First-principles data

TaSTe, sheet, two layers, turned 180°, S over S | LDA | density of states within about 0.2 eV of the Fermi energy: 0.681 states/eV per atom
VSe in P63/mmc, on the lattice of VP | PBEsol | density of states within about 0.2 eV of the Fermi energy: 0.665 states/eV per atom | ⟨vF⟩: 4.016 10⁵ m/s | ħω_p (directional average): 5.009 eV | unscreened plasma energy in the basal plane: 4.516 eV | c-axis unscreened plasma energy: 5.871 eV | mean ρ0 × λ over crystal directions: 9.112 10⁻¹⁶ Ω m²
MoTiC₂ in No. 166 | WC | density of states within about 0.2 eV of the Fermi energy: 0.336 states/eV per atom | ⟨vF⟩: 5.222 10⁵ m/s
ReC2 in P63/mmc | r2SCAN+SOC | density of states within about 0.2 eV of the Fermi energy: 0.376 states/eV per atom
HfZrCN in No. 123 | r2SCAN | density of states within about 0.2 eV of the Fermi energy: 0.222 states/eV per atom | ⟨vF⟩: 9.035 10⁵ m/s | Voigt–Reuss–Hill shear modulus: 195.8 GPa | Hill-averaged Young's modulus: 468.5 GPa | elastic constant C11: 508.8 GPa | elastic constant C12: 147.5 GPa
RuCuNb₂ in No. 123 | revPBE | density of states within about 0.2 eV of the Fermi energy: 0.799 states/eV per atom | ⟨vF⟩: 3.318 10⁵ m/s
AgCu₂Al in No. 187, on the lattice of AgCu2Sn | r2SCAN+D3(BJ)-ATM | density of states within about 0.2 eV of the Fermi energy: 0.343 states/eV per atom
SrPdZnGe2 in I-4m2, -1.5% uniaxial strain along [100] | PBEsol | density of states within about 0.2 eV of the Fermi energy: 0.325 states/eV per atom | strain energy Es: 1.545 meV/atom | applied uniaxial stress (σ > 0 for tension): -1.756 GPa
TaMo2CN2 in P-6m2 | r2SCAN | density of states within about 0.2 eV of the Fermi energy: 0.298 states/eV per atom
L1₂-ordered Pt₃Ag | PBEsol (remark: doubtful) | density of states within about 0.2 eV of the Fermi energy: 0.909 states/eV per atom
Ni₂ZrSi₂ in No. 139 | PBEsol | density of states within about 0.2 eV of the Fermi energy: 0.583 states/eV per atom | Voigt–Reuss–Hill shear modulus: 88.13 GPa | Hill-averaged Young's modulus: 228.2 GPa | elastic constant C11: 277.9 GPa | elastic constant C12: 112.4 GPa | elastic constant C13: 150.1 GPa
VTaCO in No. 187 | PBEsol | density of states within about 0.2 eV of the Fermi energy: 0.662 states/eV per atom | ⟨vF⟩: 3.129 10⁵ m/s
Heusler MgNi₂Sb | LDA | density of states within about 0.2 eV of the Fermi energy: 0.390 states/eV per atom | ⟨vF⟩: 6.645 10⁵ m/s | Poisson's ratio (Voigt–Reuss–Hill average): 0.341 | polycrystalline longitudinal sound velocity: 5.091 km/s | transverse wave speed cT in a polycrystalline solid: 2.500 km/s | θD from elastic constants: 350.0 K
Li (lithium) in No. 229, +1.6% biaxial strain in the (001) plane | WC | density of states within about 0.2 eV of the Fermi energy: 0.477 states/eV per atom | ⟨vF⟩: 8.366 10⁵ m/s | ħω_p (directional average): 6.748 eV | unscreened plasma energy in the basal plane: 6.715 eV | c-axis unscreened plasma energy: 6.813 eV | mean ρ0 × λ over crystal directions: 9.346 10⁻¹⁶ Ω m² [experimental value: unstrained Li (Im-3m): plasma energy 6.4 eV (Drude fit to optical data), plasma energy 6.4 eV (by fitting optical data)]
NiAgIr₂ in No. 123 | PBE | density of states within about 0.2 eV of the Fermi energy: 1.397 states/eV per atom
Co₂NiSi₆ in No. 139, +1% uniaxial strain along [110] | WC | density of states within about 0.2 eV of the Fermi energy: 0.255 states/eV per atom
SrSi in Cmcm | PBE | density of states within about 0.2 eV of the Fermi energy: 0.375 states/eV per atom
BaLi in No. 221 | PBEsol | density of states within about 0.2 eV of the Fermi energy: 1.325 states/eV per atom | ⟨vF⟩: 3.964 10⁵ m/s | ħω_p (directional average): 3.926 eV | mean ρ0 × λ over crystal directions: 13.01 10⁻¹⁶ Ω m²
AuGa2 in Fm-3m | revPBE | density of states within about 0.2 eV of the Fermi energy: 0.334 states/eV per atom | ⟨vF⟩: 11.59 10⁵ m/s
anti-CdI2-type tantalum hemicarbide, at 3 GPa | r2SCAN | density of states within about 0.2 eV of the Fermi energy: 0.217 states/eV per atom | ⟨vF⟩: 5.012 10⁵ m/s | ħω_p (directional average): 3.845 eV | unscreened plasma energy in the basal plane: 3.703 eV | mean ρ0 × λ over crystal directions: 22.20 10⁻¹⁶ Ω m² | bulk resistivity × MFP, basal plane: 23.81 10⁻¹⁶ Ω m²
Co₂P (dicobalt phosphide) in No. 225 | r2SCAN | density of states within about 0.2 eV of the Fermi energy: 0.461 states/eV per atom | ⟨vF⟩: 5.552 10⁵ m/s
TaW₂ in No. 69 | LDA | density of states within about 0.2 eV of the Fermi energy: 0.432 states/eV per atom | ⟨vF⟩: 8.250 10⁵ m/s
fcc silver, at 4.5 GPa | PBEsol (remark: doubtful) | density of states within about 0.2 eV of the Fermi energy: 0.258 states/eV per atom
Cu in Fm-3m | WC | density of states within about 0.2 eV of the Fermi energy: 0.298 states/eV per atom | ⟨vF⟩: 10.88 10⁵ m/s | ħω_p (directional average): 9.092 eV | mean ρ0 × λ over crystal directions: 6.514 10⁻¹⁶ Ω m² [experimental value: plasma energy 8.8 eV (Drude fit to optical data)]